{"compound": "CrRu6Al5", "space_group": "Cmmm", "method": "DFT-r2SCAN", "number of electrons in occupied 3d states per Cr atom": 4.9, "normalized first moment of the occupied Cr 3d projected density of states about E_F [eV]": -2.83, "number of electrons in occupied 4d states per Ru atom": 7.5, "normalized first moment of the occupied Ru 4d projected density of states about E_F [eV]": -2.37, "number of electrons in occupied 3p states per Al atom": 2.0, "normalized first moment of the occupied Al 3p projected density of states about E_F [eV]": -3.74}
{"compound": "YCu₂Au₄ intermetallic", "space_group": "I4/mmm", "method": "DFT-r2SCAN", "average imaginary part of the interband relative permittivity (800–2500 nm)": 42}
{"compound": "manganese copper gallium carbide Mn₄CuGaC₂", "space_group": "P6̄m2", "method": "BEEF-vdW", "density of electronic states g(E) within roughly 0.2 eV on either side of the Fermi level [states/eV per atom]": 0.573, "near-E_F spin polarization [%]": -20.57, "max. atomic spin moment m_s [Bohr magnetons]": 2.515}
{"compound": "phi-AgIn₂", "space_group": "I4/mcm", "system": "-2% (001) biaxial strain", "method": "DFT-r2SCAN", "mean atomic volume [A^3/atom]": 22.0, "expt.": "unstrained AgIn2 (I4/mcm): volume 22.17 Å³/atom (diffraction)"}
{"compound": "amorphous Ta54Ti36Si10 oxide", "method": "r2SCAN+rVV10", "remark": "a learned potential made the glass", "harmonic vibrational heat capacity per unit mass at 100 K [J/g·K]": 0.150, "harmonic vibrational heat capacity per unit mass at 150 K [J/g·K]": 0.230, "harmonic vibrational heat capacity per unit mass at 200 K [J/g·K]": 0.294, "harmonic vibrational heat capacity per unit mass at 250 K [J/g·K]": 0.343, "harmonic vibrational heat capacity per unit mass at 300 K [J/g·K]": 0.380, "harmonic vibrational heat capacity per unit mass at 400 K [J/g·K]": 0.429}
{"compound": "hafnium tantalum aluminum carbide Hf₃TaAl₂C₂", "space_group": "P3m1", "method": "DFT-r2SCAN", "Hf 5d contribution to N(E_F) in states per eV per Hf atom": 0.46, "Ta 5d contribution to N(E_F) in states per eV per Ta atom": 0.58, "Al 3p contribution to N(E_F) in states per eV per Al atom": 0.14, "C 2p contribution to N(E_F) in states per eV per C atom": 0.039}
{"compound": "Ba2MgAu", "space_group": "Amm2", "method": "DFT-r2SCAN", "plasma frequency [eV]": 2.83, "√⟨v_F²⟩ [×10⁵ m/s]": 3.99, "product of electrical resistivity ρ and carrier mean free path λ [×10⁻¹⁶ Ω m²]": 25.9, "lowest plasma frequency ω_p [eV]": 2.26, "maximum Drude plasma frequency [eV]": 3.18, "resistivity–mean free path product along the best axis [×10⁻¹⁶ Ω m²]": 21.3}
{"compound": "B1 barium oxide", "method": "r2SCAN+rVV10", "11 component of the elastic stiffness tensor in Voigt notation [GPa]": 141, "12 component of the elastic stiffness tensor in Voigt notation [GPa]": 48.3, "44 component of the elastic stiffness tensor in Voigt notation [GPa]": 33.5, "expt.": "C11 122 GPa (cubic, single crystal, 298 K), C12 48.1 GPa (single crystal, 293 K, ultrasonic), C44 35.5 GPa (single crystal, 293 K, ultrasonic)"}
{"compound": "monoclinic H₂CdO₂", "system": "+2% (001) biaxial strain", "method": "DFT-PBEsol", "lowest q = 0 optical phonon frequency ν_opt (minus sign if imaginary) [cm⁻¹]": 71.66, "average ε_∞": 3.633, "orientationally averaged refractive index in the long-wavelength limit": 1.906, "expt.": "unstrained H2CdO2 (P-3m1): refractive index 1.7 (at 589 nm, least principal value)"}
{"compound": "ZrTeS", "space_group": "P6₃mc", "method": "r2SCAN+rVV10", "number of electrons in occupied 4d states per Zr atom": 2.7, "number of electrons in occupied 5s states per Te atom": 1.8, "normalized first moment of the occupied Te 5s projected density of states about E_F [eV]": -11.19, "number of electrons in occupied 5p states per Te atom": 4.3, "normalized first moment of the occupied Te 5p projected density of states about E_F [eV]": -2.66, "number of electrons in occupied 3p states per S atom": 4.6}
{"compound": "yttrium bismuth selenide Y₃BiSe₂", "space_group": "P3̄m1", "method": "r2SCAN+rVV10", "B_0 [GPa]": 76}
{"compound": "ordered TlTe₀.₅S₁.₅", "space_group": "Pnma", "method": "r2SCAN+rVV10", "Te–S nearest-neighbor distance [angstrom]": 2.38, "Tl–S nearest-neighbor distance [angstrom]": 3.06}